| Compound | Space group | Case | Method | Remark | Volume [Å^3/atom] | measured |
|---|---|---|---|---|---|---|
| TaNbN2 | Pmma | 1 + 1 superlattice | PET-OMat-S (machine-learned potential) | - | 10.8 | - |
| calcium tin oxide (CaSnO3) | Cmcm | - | r²SCAN | - | 12.2 | CaSnO3 (Pm-3m): volume 10.97 Å³/atom (diffraction) |
| Cs2KNiBr6 | P-3m1 | - | r²SCAN+U+rVV10 | - | 36.5 | - |
| C8H11N9O5 | P21/m | - | r²SCAN+rVV10 | - | 9.7 | - |
| Pb7SnTe8 | Fm-3m | - | r²SCAN | - | 34.6 | - |
| Ga5Al2As4Sb3 | R3m | - | HISS | - | 25.0 | - |
| cubic Ca2Sn | Fm-3m | -1% uniaxial strain along [001] | TM | - | 34.9 | - |
| LaLuPt2 | Amm2 | - | BEEF-vdW | - | 23.8 | - |
| RbTlBr4 | Pnna | - | r²SCAN+rVV10 | - | 37.0 | - |
| GeSi3C3Sn | Amm2 | - | BEEF-vdW | - | 14.3 | - |
| Mg2Ni | C2/m | - | OFR2 | - | 16.1 | Mg2Ni (P6222): volume 17.25 Å³/atom (diffraction) |
| RuIrNi2Al4 | Pmm2 | +1.5% equibiaxial strain in (001) | PET-OMat-S (machine-learned potential) | - | 13.1 | - |
| cubic cadmium sulphide | F-43m | [110] axis strained uniaxially by +3% | PET-OMat-S (machine-learned potential) | - | 26.4 | unstrained CdS (F-43m): volume 24.81 Å³/atom (diffraction) |
| Sc4OsGa3 | P4/mmm | - | r²SCAN | - | 18.1 | - |
| MoNbS4 | Amm2 | - | GFN1-xTB (tight binding) | doubtful: it relaxed to a cell whose proportions differ from the given one's by over 8% | 17.0 | - |
| Zr2NbSi2 | P4/mbm | - | mBEEF | - | 17.5 | - |
| Na3Rh2US6 | C2/m | - | r²SCAN | - | 19.2 | - |
| Sc5BiSe4 | Immm | -0.5% equibiaxial strain in (001) | SevenNet-0 (machine-learned potential) | - | 22.0 | - |
| luzonite Cu3AsS4 | - | P = 4.5 GPa | PBEsol | - | 17.0 | Cu3AsS4 (Pmn21) at ambient pressure: volume 18.37 Å³/atom (diffraction) |
| Ca2PtZn6 | P-3m1 | - | r²SCAN | - | 17.9 | - |
| Ti3P2S8 | P-3m1 | - | r²SCAN+rVV10 | - | 22.6 | - |
| Sc2TaPd9 | P4/mmm | - | r²SCAN | - | 15.5 | - |
| CdSn3GeTe4Se | P3m1 | - | r²SCANh | - | 31.4 | - |
| C6H8Cl2N4O8 | P21/c | - | r²SCAN+rVV10 | - | 9.8 | volume 10.38 Å³/atom (223 K, diffraction) |